| Crystal | Space group | System | experimental value | Functional | Result |
|---|---|---|---|---|---|
| CsAu | Pm-3m, no. 221 | under an applied pressure of 4.5 GPa | - | PBE0 | calculated smallest direct gap 1.590 eV |
| BaB2S4 | P4/nbm, no. 125 | - | - | r2SCAN | density 3.16 g/cm³; energy above competing phases 30 meV/atom; cohesive energy 4.87 eV/atom |
| Sr3SbAs | R-3 | - | - | r2SCAN | net moment 0.00 μB per atom |
| wurtzite BP | P6_3mc, no. 186 | under an applied pressure of 16 GPa | BP (F-43m) at ambient pressure: shear modulus = 136 GPa, Young's modulus = 362 GPa (polycrystal, nanoindentation) | PET-OMAD-S (machine-learned potential) | shear modulus (Hill average) 146.7 GPa; Young's modulus (Hill average) 360.6 GPa; elastic constant C11 429.3 GPa; elastic constant C12 132.8 GPa; elastic constant C13 91.13 GPa; elastic constant C33 509.7 GPa |
| ReTc2C | P-6m2, no. 187 | - | - | r2SCAN | net moment 0.00 μB per atom |
| gray tin (Sn) | - | biaxially strained by +2.4% in the (111) plane | - | GFN1-xTB (tight binding) | energy relative to the unstrained cell 12.71 meV/atom; mean in-plane stress, positive in tension 2.397 GPa |
| Ra2BaF6 | P-3m1, no. 164 | - | - | r2SCAN, of the electrons alone, at long wavelengths | refractive index 1.512; birefringence 0.000 |
| Mn2Ni4AlGe | R-3m, no. 166 | - | - | r2SCAN | net moment 1.14 μB per atom |
| ScGaAlN3 | P3m1 | - | - | PBEsol | lowest optical phonon at the zone centre (negative if imaginary) 135.2 cm⁻¹; mean electronic relative permittivity 7.967; long-wavelength refractive index (mean over directions) 2.822; birefringence (extraordinary less ordinary index) -0.056 |
| Ti5AlC3H | R3m, no. 160 | - | - | r2SCAN+rVV10 | density 4.32 g/cm³; energy above competing phases 18 meV/atom; cohesive energy 6.24 eV/atom; states at Fermi level 0.43 per eV per atom |
| YIr | Pnma, no. 62 | - | - | r2SCAN | density 10.68 g/cm³; energy above competing phases 75 meV/atom; cohesive energy 6.41 eV/atom; states at Fermi level 0.24 per eV per atom |
| NaNbBr2Cl6 | P-1, no. 2 | gap: HSE06, wavelength: 633, thickness: 500 | - | r2SCAN | calculated Kane energy of the transition across the least direct gap 0.04 eV |